formula; symmetry; case; functional; remark; result; experimental value
GaAlTeO6; P42nm; T/K = 300; r2SCAN; -; "cubic force at classical thermal amplitudes (% of harmonic) 11; four-phonon percentage of the total scattering rate of heat-carrying phonons 2; off-diagonal contribution to lattice thermal conductivity in percent 1"; -
Tb3GaO6; Cmc21; (010) facet, terminated by 2 O over O; r2SCAN; -; perpendicular relaxation of the outermost oxygen atoms away from the slab's central plane -0.43 Å; -
Mg2Zn5S7; R3m; -; PET-OMat-S (machine-learned potential); -; "min. optical phonon freq. at Γ (imag. as negative) 34.82 cm^-1; isotropic average of the lattice thermal conductivity tensor at 300 K 13.90 W/mK; κ_L perpendicular to c at 300 K 15.87 W/mK; phonon thermal conductivity along the c-axis at 300 K 9.964 W/mK; mean κ_lat of the monoisotopic crystal at T = 300 K 14.44 W/mK"; -
Cs2PtTe4Se12; P-4b2; -; r2SCAN+rVV10; -; average volume per atom 32 Å³ per atom; -
C2H6O6S2Zn; Cc; -; r2SCAN+rVV10; -; "principal EFG component V_zz at the Zn site -2.84 ×10²¹ V/m²; EFG asymmetry parameter η at the Zn site 0.39; absolute value of eQV_zz/h at the zinc nucleus 8.37 MHz; highest nuclear quadrupole resonance frequency of zinc 2.44 MHz"; -
Ba6Ru3O12Cl2; P-3m1; -; r2SCAN; -; ab-plane hole mass 19 mₑ; -
RbGa(SeO4)2; P-3; -; r2SCAN shifted to the HSE06 gap; -; "index of refraction at 589 nm for light polarized perpendicular to the c-axis 1.70; refractive index at 589 nm for light polarized along c 1.69"; -
ZnV2O4; I41/a; -; r2SCAN+U; -; average volume per atom 11 Å³ per atom; ZnV2O4 (Fd-3m): volume 10.62 Å³/atom (diffraction)
LaCu2Sb2; Cmcm; Mössbauer signal from 121Sb nuclei; r2SCAN; -; ⟨δ⟩ relative to InSb 0.14 mm/s; -
Tl4BiCl7; C2/m; -; r2SCAN+rVV10; -; average volume per atom 30 Å³ per atom; -
Sr2Bi2O2S3; C2/m; electron carriers; HSE06 with spin–orbit coupling; -; "S (900 K, doping 1e+18 cm⁻³) -673 uV/K; S (900 K, doping 1e+19 cm⁻³) -475 uV/K; S (900 K, doping 1e+20 cm⁻³) -278 uV/K; S (900 K, doping 1e+21 cm⁻³) -92 uV/K"; -
SrLaVO4; Cc; -; r2SCAN+U shifted to the HSE06 gap; -; "RI at 589 nm (along b) 2.10; index of refraction at 589 nm along a principal axis tilted 44° from a 2.17; refractive index at 589 nm at 45° to the c axis 2.78"; -
Hf2TiN2; C2/m; -; r2SCAN; -; "N(E_F) with SOC 0.37 per eV per atom; SOC-corrected cohesive energy 6.87 eV atom⁻¹"; -
URhAl; P-62m; -; TM; -; "electronic DOS in a window of about ±0.2 eV centered on the Fermi energy 1.225 states/eV per atom; spin polarisation near the Fermi level 41.77 %; highest spin moment of any atom 1.894 μ_B"; ordered moment 0.94 μB (ZrNiAl type, for U, polarized neutron diffraction)
K2(OH)Br; P21/m; -; r2SCAN; -; "mean atoms-in-molecules (AIM) charge on K 0.84 e; mean atoms-in-molecules (AIM) charge on O -1.34 e; mean atoms-in-molecules (AIM) charge on H 0.50 e; mean atoms-in-molecules (AIM) charge on Br -0.83 e"; -
PuSnCl5; P21/m; -; r2SCAN+rVV10; -; m_e* along b 4.5 mₑ; -
Ta4Nb4Tc; I4/mmm; -; r2SCAN; -; "shortest Ta–Tc distance 2.77 Å; shortest Nb–Nb distance 2.82 Å"; -
MnTiO3; R3c; -; HSE06; -; maximum absolute local magnetic moment on Mn (atomic-sphere integration) 4.18 μ_B; ordered moment 3.9 μB (for Mn, 2 K, neutron diffraction)
Rb2TbBiSe4; P2/m; -; HSE06; 4f levels left out; calculated direct band gap 2.56 eV; -
MnRhCl6; C2; -; HSE06; -; highest spin moment of any atom 3.764 μ_B; -
CaTaO2N; Pmc21; -; r2SCAN; -; "principal EFG component V_zz at the Ta site -14.2 ×10²¹ V/m²; EFG asymmetry parameter η at the Ta site 0.96; absolute value of eQV_zz/h at the tantalum nucleus 1088 MHz; highest nuclear quadrupole resonance frequency of tantalum 210 MHz; principal EFG component V_zz at the N site -2.86 ×10²¹ V/m²; EFG asymmetry parameter η at the N site 0.38"; -
Ba3NbO6; P1; start: r²SCAN; spin-polarised G0W0 from r2SCAN; -; E(lowest empty d) − E_CBM (G0W0, r2SCAN starting point) 2.71 eV; -
Cu3AsSe2S2; Cmm2; -; r2SCAN; -; "density ρ 5.120 g/cm³; average nearest-neighbor distance ⟨d_NN⟩ 2.304 Å; lattice constant a 7.579 Å; cell parameter along the b axis 7.693 Å; unit-cell parameter c 5.424 Å; average nearest-neighbor distance around S (CN = 4) 2.282 Å"; -
Co2PdSe4; C2/m; -; r2SCAN; -; "average QTAIM atomic volume of Co 10.3 Å3; average QTAIM atomic volume of Pd 16.4 Å3; average QTAIM atomic volume of Se 21.8 Å3"; -